skutterudite IrSb3: calculated and measured properties

### Longitudinal speed of sound
| source | value | notes |
|---|---|---|
| OFR2 | 4.65 km/s | calculated |
| LDA | 4.64 km/s | calculated |
| PBE | 4.45 km/s | calculated |
| optB88-vdW | 4.42 km/s | calculated |
| r2SCAN | 4.68 km/s | calculated |
| rVV10 | 4.35 km/s | calculated |
| vdW-DF2 | 4.08 km/s | calculated |
| r2SCAN+D3 | 4.72 km/s | calculated |
| PBEsol | 4.585 km/s | calculated |
| RPBE | 4.38 km/s | calculated |
| r2SCAN+D4 | 4.72 km/s | calculated |
| LAK | 4.51 km/s | calculated |
| PET-OMat-S (machine-learned potential) | 4.375 km/s | calculated |
| BLYP | 4.23 km/s | calculated |
| lab | 4675 m/s, or 4.675 km/s | skutterudite, 298 K, ultrasonic |

### Formation energy
| source | value | notes |
|---|---|---|
| LDA | -0.342 eV/atom | calculated |
| RPBE | -0.322 eV/atom | calculated |
| PBE0 | -0.527 eV/atom | calculated |
| SCAN | -0.426 eV/atom | calculated |
| r2SCAN0 | -0.581 eV/atom | calculated |
| PBEsol | -0.337 eV/atom | calculated |
| PBE | -0.325 eV/atom | calculated |
| BLYP | -0.255 eV/atom | calculated |
| r2SCAN+rVV10 | -0.387 eV/atom | calculated |
| HSE06 | -0.498 eV/atom | calculated |
| revPBE | -0.322 eV/atom | calculated |
| LAK | -0.39 eV/atom | calculated |
| HSE06+D3 | -0.482 eV/atom | calculated |
| r2SCAN | -0.403 eV/atom | calculated |
| lab | -182 kJ/mol, or -0.4716 eV/atom | formation enthalpy, powder, high-temperature direct synthesis calorimetry |

### Mean speed of sound
| source | value | notes |
|---|---|---|
| r2SCAN | 3.04 km/s | calculated |
| lab | 3.015 km/s | - |

### Electron mass
| source | value | notes |
|---|---|---|
| r2SCAN | 0.16 m_e | calculated |
| lab | 1.51 m_e | - |

### Lattice constant a
| source | value | notes |
|---|---|---|
| PBE0 | 9.27 Å | calculated |
| revPBE | 9.435 Å | calculated |
| PBEsol | 9.277 Å | calculated |
| LDA | 9.219 Å | calculated |
| B3LYP | 9.436 Å | calculated |
| BLYP | 9.585 Å | calculated |
| HSE06 | 9.273 Å | calculated |
| vdW-DF-cx | 9.302 Å | calculated |
| r2SCAN | 9.327 Å | calculated |
| PBE | 9.394 Å | calculated |
| PBE+D3 | 9.293 Å | calculated |
| OFR2 | 9.275 Å | calculated |
| r2SCANh | 9.29 Å | calculated |
| r2SCAN0 | 9.241 Å | calculated |
| lab | 9.253 Å | - |
| lab | 9.251 Å | skutterudite |
| lab | 9.247 Å | skutterudite, polycrystal, Rietveld X-ray diffraction |

### Transverse speed of sound
| source | value | notes |
|---|---|---|
| revPBE+D3 | 2.62 km/s | calculated |
| vdW-DF-cx | 2.61 km/s | calculated |
| LDA | 2.66 km/s | calculated |
| RPBE | 2.56 km/s | calculated |
| PBE+D3 | 2.61 km/s | calculated |
| LAK | 2.69 km/s | calculated |
| rVV10 | 2.53 km/s | calculated |
| optB86b-vdW | 2.59 km/s | calculated |
| PBEsol | 2.63 km/s | calculated |
| r2SCAN | 2.75 km/s | calculated |
| r2SCAN+D4 | 2.75 km/s | calculated |
| r2SCAN+rVV10 | 2.75 km/s | calculated |
| PBE | 2.58 km/s | calculated |
| BEEF-vdW | 2.54 km/s | calculated |
| lab | 2717 m/s, or 2.717 km/s | skutterudite, 298 K, ultrasonic |